| Crystal | Symmetry | System | Method | Remark | Result | experiment |
|---|---|---|---|---|---|---|
| (110)-oriented L12 ScPd3 surface | Pm-3m | ScPd-terminated, with 2 Pd beneath | r2SCAN | - | electron work function 3.7 eV | - |
| (01-15)-oriented rhombohedral GaAsSe surface | R-3m | - | r2SCAN+rVV10 | - | surface energy σ 0.8 J m⁻² | - |
| orthorhombic ZnSiN2 | Pna21 | - | HSE06 with spin-orbit coupling where it matters, over all directions | - | conduction-band effective mass 0.36 m_0 | - |
| triclinic C19H15BINO2 | P-1 | - | r2SCAN+rVV10 | - | electric field gradient V_zz at B 3.02 ×10²¹ V/m²; EFG asymmetry (B) 0.30; unsigned quadrupole coupling constant (QCC) of B 2.96 MHz; maximum boron nuclear quadrupole resonance (NQR) frequency 1.50 MHz; electric field gradient V_zz at N -7.18 ×10²¹ V/m²; EFG asymmetry (N) 0.04 | - |
| monoclinic Ca2Ni3O8 | C2/m | evaluated at temperature T = 600 K | r2SCAN+U | - | lattice thermal conductivity along the a axis 6.9 W m-1 K-1; lattice thermal conductivity along [010] 9.8 W m-1 K-1; c-axis phonon thermal conductivity k_ph 11 W m-1 K-1 | - |
| B3 BeS | - | - | PET-OMat-S (machine-learned potential) | - | mean κ_lat (T = 300 K) 166.3 W m-1 K-1; directionally averaged lattice thermal conductivity at room temperature without isotope scattering 179.8 W m-1 K-1 | - |
| tetragonal Ag2MgGeTe4 | I-42m | - | r2SCAN with spin–orbit coupling | The undoped crystal's own electrons and holes change the coefficient by 10 μV/K or more up to 10¹⁸ per cm³ at 300 K, up to 10¹⁹ at 600 K and up to 10²⁰ at 900 K, and the second set's often at heavier doping and lower temperature too. Those values, of which some even have their sign reversed, hang on the gap, and on giving electrons and holes the same relaxation time. r2SCAN usually makes a gap too narrow. HSE06 gives these bands a gap of 0.60 eV | undoped electrical conductivity over relaxation time along the a axis at room temperature 0.017 ×10¹⁸ per Ω m s; undoped electrical conductivity over relaxation time along the a axis at 600 K 0.33 ×10¹⁸ per Ω m s; undoped electrical conductivity over relaxation time along the a axis at 900 K 1.4 ×10¹⁸ per Ω m s; ratio of c-axis electrical conductivity to relaxation time at room temperature without doping 0.014 ×10¹⁸ per Ω m s; ratio of c-axis electrical conductivity to relaxation time at 600 K without doping 0.25 ×10¹⁸ per Ω m s; ratio of c-axis electrical conductivity to relaxation time at 900 K without doping 0.95 ×10¹⁸ per Ω m s | - |
| triclinic BaSr2Si3O9 | P-1 | n-type conduction | HSE06 with spin–orbit coupling | - | 600 K Seebeck coefficient when doped to 1e+18 carriers per cubic centimeter -479 uV/K; 600 K Seebeck coefficient when doped to 1e+19 carriers per cubic centimeter -284 uV/K; 600 K Seebeck coefficient when doped to 1e+20 carriers per cubic centimeter -113 uV/K | - |
| CaPbS2 | Fd-3m | (110) surface | r2SCAN+rVV10 | - | surface energy σ 0.7 J m⁻² | - |
| tetragonal Ga2SiSe | I-42d | - | r2SCAN | without LO-TO splitting | ω_max(Γ) 411 cm^-1 | - |
| tetragonal MoMnAs | P4/nmm | - | r2SCAN | - | D(E) averaged from about 0.4 eV below to about 0.4 eV above E_F 0.472 states/eV per atom; configurational energy (F-43m ordering taken as zero) 322.9 meV/atom | - |
| orthorhombic TiI2Cl | Cmcm | - | r2SCAN+U+rVV10 shifted to the HSE06 gap | - | calculated absorption onset relative to the band gap 0.17 eV; photon energy at which the direct absorption coefficient reaches 10 μm⁻¹ 2.93 eV; linear absorption coefficient (direct transitions, 589 nm) 0.00 per μm; photovoltaic efficiency limit of a 0.5 μm film from direct optical transitions 13.3 % | - |
| orthorhombic CoGe | Pnma | - | r2SCAN | - | calculated bandgap energy 0.2 eV | CoGe (P213): band gap = 0 eV (metallic, no gap) |
| orthorhombic Cu7Ag | Cmmm | - | r2SCAN | - | 3d-projected local density of states at the Fermi level per eV per copper atom 0.096; 4d-projected local density of states at the Fermi level per eV per silver atom 0.054 | - |
| rhombohedral Ca3CoScO6 | R-3c | - | r2SCAN+U | - | single-axis rms displacement u_rms (Ca, 298 K) 0.072 Å; single-axis rms displacement u_rms (Co, 298 K) 0.053 Å; single-axis rms displacement u_rms (Sc, 298 K) 0.060 Å; single-axis rms displacement u_rms (O, 298 K) 0.075 Å | - |
| B2 BaSe | - | evaluated at temperature T = 300 K | r2SCAN+rVV10 | - | ω at 50% κ_ph accumulation 44 cm^-1; ω at 90% κ_ph accumulation 99 cm^-1 | - |
| rhombohedral Cr2Se3 | R-3 | - | r2SCAN with spin–orbit coupling | - | total spin magnetisation (μ₀M_spin) 0.68 T | - |
| NiPt | R-3m | (0001) surface | r2SCAN | on the Ni side of (0001), with the saddle 0.20 eV below the gas | r2SCAN activation energy for H2O dissociation from the gas phase 0.00 eV | - |
| orthorhombic Ba4MnRuO8 | Cmmm | Ba 3d5/2 core-level photoemission | r2SCAN+U | - | electron binding energy with the valence band edge E_v taken as zero 777.64 eV | - |
| triclinic Ba4La3F17 | P1 | O incorporated on the F sublattice, crystallographic site 1a located at 0.06, 0.29, 0.96 | r2SCAN with HSE06 band edges | - | (+/0) CTL above the VBM 1.50 eV; (+/0) CTL below the CBM 6.77 eV; (0/-) CTL above the VBM 3.05 eV; (0/-) CTL below the CBM 5.22 eV | - |
| tetragonal AgAuAl2Te4 | I-42m | - | r2SCAN+rVV10 | - | K/G 3.27; longitudinal sound velocity 3.57 km s⁻¹; sound velocity v_T (shear mode) 1.66 km s⁻¹; Debye velocity 1.87 km s⁻¹; θ_Debye 180 K; minimum lattice contribution to the thermal conductivity 0.40 W m-1 K-1 | - |
| triclinic Y6Cu11O24 | P-1 | - | r2SCAN | - | mean Bader atomic volume of yttrium 11.9 Å^3; mean Bader atomic volume of copper 9.2 Å^3; mean Bader atomic volume of oxygen 11.7 Å^3 | - |
| triclinic C8H8Ag2CoN6O11 | P-1 | - | r2SCAN+rVV10 shifted to the HSE06 gap | - | real part of the refractive index at 589 nm with the electric field 25° off the a axis 1.70; principal refractive index at 589 nm (41° from b) 1.75; principal refractive index at 589 nm (53° from b) 1.92 | - |
| monoclinic C13H9ClN2O2 | P21 | - | r2SCAN+rVV10 shifted to the HSE06 gap | - | n(0) 2.02; clamped-ion dielectric permittivity ε(∞) 4.07; n at 589 nm 2.21; optical birefringence (λ → ∞) 0.774; birefringence at 589 nm 1.064; Abbe value 4.9 | - |